Formula & Symmetry & System & Method & Remark & Result & measured \\
\hline
Ta5V & P4/mmm, no. 123 & uniaxially strained by +3% along [110], zero transverse strain & hybrid DFT (HSE06) & - & computed E_gap 0.00 eV & - \\
La2Pd3AuP4 & C222 & As substituting for P (site 2 of 3), 1 in 12 & DFT (r2SCAN) & - & density of states within about 0.4 eV of the Fermi energy 0.333 states/eV per atom & - \\
Zr2AlSn & P21/m & - & DFT (r2SCAN) & - & modulus of rigidity 55.1 GPa; Young's modulus of elasticity 142 GPa; Poisson's ratio 0.28; density ρ 6.36 g/cm3; bulk modulus under hydrostatic loading 108 GPa; universal anisotropy index A^U 1.6 & - \\
AgPtPS2 & Cmc21 & - & DFT (r2SCAN) & - & Ag-site Vzz -10.1 ×10²¹ V/m²; silver electric field gradient (EFG) asymmetry parameter 0.79; P-site Vzz 5.06 ×10²¹ V/m²; phosphorus electric field gradient (EFG) asymmetry parameter 0.02 & - \\
calcium carbonate-IIIb & P-1, no. 2 & - & DFT (r2SCAN) & - & modulus of rigidity 34.5 GPa; Young's modulus of elasticity 88.6 GPa; Poisson's ratio 0.28; density ρ 2.85 g/cm3; bulk modulus under hydrostatic loading 58.3 GPa; universal anisotropy index A^U 2.3 & CaCO3 (R-3c): Young's modulus 88.3 GPa (polycrystal, pressed powder compact, 8 um particles, extrapolated to zero porosity, beam bending); CaCO3 (calcite I, R-3c): bulk modulus 69.5 GPa (300 K, high-pressure powder XRD); CaCO3 (calcite, R-3c): shear modulus 31.7 GPa, Poisson's ratio 0.317 (298 K, Hill average from measured single-crystal stiffnesses, ultrasonic pulse), density 2.713 g/cm³ (X-ray diffraction) \\
Ba3Pd4Ga4 & I-43m & - & DFT (r2SCAN) & - & bulk modulus B 67 GPa & - \\
LiNbN2 & Pnma, no. 62 & - & DFT (r2SCAN) & - & formation energy -1.14 eV atom⁻¹ & - \\
Y4CoGa & C2/c, no. 15 & - & DFT (r2SCAN) & - & stiffness matrix element C44 28.1 GPa; stiffness matrix element C55 18.0 GPa; stiffness matrix element C66 5.5 GPa; stiffness matrix element C15 13.6 GPa; stiffness matrix element C25 2.7 GPa; stiffness matrix element C35 -4.7 GPa & - \\
Zn3Al & Pmmm, no. 47 & - & DFT (r2SCAN) & - & plasma frequency 10.78 eV; RMS Fermi velocity 15.4 ×10⁵ m/s; ρ·λ 6.76 ×10⁻¹⁶ Ω m²; ħω_p,min 10.29 eV; largest principal plasma frequency 11.20 eV; resistivity–mean free path product along the best axis 6.23 ×10⁻¹⁶ Ω m² & - \\
AgMnSeF2 & P4/mmm, no. 123 & - & DFT (r2SCAN) & metallic, and in good metals electrons carry most of the heat & Pugh's ductility index (B/G) 2.14; longitudinal wave speed cL 4.57 km s⁻¹; transverse sound velocity 2.45 km s⁻¹; average elastic wave velocity vm 2.74 km s⁻¹; characteristic Debye temperature Θ 321 K; minimal lattice thermal conductivity (k_min) 0.82 W m⁻¹ K⁻¹ & - \\
orthorhombic Co2Si(001)/rhombohedral MgCN2(11-20) interface & - & - & r2SCAN+rVV10 & - & minimum atom–atom distance between film and substrate 2.02 Å; dipole-induced potential shift at the interface 1.09 eV & - \\
amorphous SiO2–La2O3–Al2O3 (80.2 mol% SiO2, 12 mol% La2O3, 7.8 mol% Al2O3) & - & - & r2SCAN+rVV10 & a learned potential made the glass; this method failed its lab check; its conductivities tend to be low & harmonic (Allen-Feldman) thermal conductivity at 100 K 0.376 W m⁻¹ K⁻¹; harmonic (Allen-Feldman) thermal conductivity at 150 K 0.515 W m⁻¹ K⁻¹; harmonic (Allen-Feldman) thermal conductivity at 200 K 0.613 W m⁻¹ K⁻¹; harmonic (Allen-Feldman) thermal conductivity at 250 K 0.684 W m⁻¹ K⁻¹; harmonic (Allen-Feldman) thermal conductivity at 400 K 0.811 W m⁻¹ K⁻¹; harmonic (Allen-Feldman) thermal conductivity at 500 K 0.857 W m⁻¹ K⁻¹ & - \\
Rb2Sn2O3 & R-3m, no. 166 & +1.2% [1-100]/[0001] shear strain & PBE0@PBE & - & computed minimum direct energy gap 2.331 eV & - \\
BaGe7P12 & R-3, no. 148 & - & DFT (r2SCAN) & - & phonon cut-off frequency ν_max 446 cm⁻¹; first moment of the normalized phonon density of states 243 cm⁻¹; ΘD from the first moment of the phonon DOS 466 K; width of the largest phonon bandgap 34 cm⁻¹; zero-point energy (ZPE) 45.2 meV atom⁻¹; cV(298 K) 0.429 J g⁻¹ K⁻¹ & - \\
BaAlSi & Pnma, no. 62 & - & DFT (r2SCAN) & - & magnitude of the Al quadrupole coupling constant 4.31 MHz; frequency of the uppermost Al NQR line 1.26 MHz; Si-site Vzz 2.74 ×10²¹ V/m²; silicon electric field gradient (EFG) asymmetry parameter 0.40 & - \\
CaAl2Ge2O8 & P-3, no. 147 & (10-10) surface, terminated by a half layer of CaO2, with AlGeO beneath & DFT (r2SCAN) & - & computed Eg,surf 3.48 eV & - \\
Ta2Ni3S8 & Pbam, no. 55 & native Ni interstitial (Ni(i)), in the growth environment that most promotes this defect & r2SCAN with HSE06 band edges & further charges may be stable & E_form at the VBM (q = +1) -0.09 eV; E_form at the VBM (q = 0) 0.78 eV; E_form at the VBM (q = -1) 2.01 eV & - \\
Hf3CBi & Cmcm, no. 63 & - & DFT (r2SCAN) & - & formation energy -0.58 eV atom⁻¹ & - \\
elpasolite Cs2NaEuF6 & - & - & r2SCAN shifted to the HSE06 gap & - & zero-frequency electronic refractive index 1.45; ion-clamped dielectric constant 2.09; index of refraction at 589 nm 1.45; Abbe number 120; direct-transition absorption onset at α = 1 × 10⁴ cm⁻¹ 5.27 eV; computed absorption threshold measured from the band-gap energy 0.07 eV & - \\
La2Sc3P4As & Imm2, no. 44 & +1.6% (010) biaxial strain & CHGNet 0.3.0 (machine-learned potential) & - & cell volume per atom 23.4 A^3/atom & - \\
Cs2LiScI6 & P-3m1, no. 164 & - & r2SCAN+rVV10 & - & stiffness matrix element C11 30.2 GPa; stiffness matrix element C12 9.8 GPa; stiffness matrix element C13 4.4 GPa; stiffness matrix element C33 31.1 GPa; stiffness matrix element C44 1.6 GPa; stiffness matrix element C14 0.4 GPa & - \\
Ca5Ge2Si & I4/mcm, no. 140 & - & DFT (r2SCAN) & - & modulus of rigidity 30.6 GPa; Young's modulus of elasticity 74.0 GPa; Poisson's ratio 0.21; density ρ 2.85 g/cm3; bulk modulus under hydrostatic loading 41.5 GPa; universal anisotropy index A^U 0.37 & - \\
lanthanum formate & R3m, no. 160 & - & DFT (r2SCAN) & - & rms vibrational amplitude of lanthanum in the c direction at 298 K 0.077 Å; root mean square atomic displacement (La, ⊥ c, 298 K) 0.083 Å; rms vibrational amplitude of hydrogen in the c direction at 298 K 0.128 Å; root mean square atomic displacement (H, ⊥ c, 298 K) 0.256 Å; rms vibrational amplitude of carbon in the c direction at 298 K 0.098 Å; root mean square atomic displacement (C, ⊥ c, 298 K) 0.127 Å & - \\
Ca3PdGa3Sn2 & P-62m & - & DFT (r2SCAN) & - & formation energy -0.63 eV atom⁻¹ & - \\